MoRuZn (#123) by r²SCAN -> V/N 14.3 A^3/atom
URuSb (#189) by r²SCAN+rVV10 -> V/N 20.9 A^3/atom
ordered CdCr2Se0.5S3.5 (#160) by r²SCAN -> V/N 19.8 A^3/atom
monoclinic HfO2 by PBEsol -> V/N 11.3 A^3/atom; vs experimental value: volume 11.53 Å³/atom (diffraction)
CuSi4P3 (#8) by r²SCAN -> V/N 18.4 A^3/atom
TiMo2 (#139) by r²SCAN -> V/N 15.7 A^3/atom
AuCd (#194) by r²SCAN -> V/N 18.9 A^3/atom; vs experimental value: AuCd (Pm-3m): volume 18.30 Å³/atom (diffraction)
LiGe2N3 (#36) by r²SCAN -> V/N 11.1 A^3/atom